First-principles data

r²SCAN predicts that cubic ReSTe (F-43m) (-1.5% uniaxial strain along [110]) has an average volume per atom of 22 Å³/atom. As measured, unstrained ReSTe (F-43m) has a volume of 21.19 Å³/atom (diffraction). r²SCAN gives tetragonal LaAl3Ge (I4mm) an average volume per atom of 21 Å³/atom.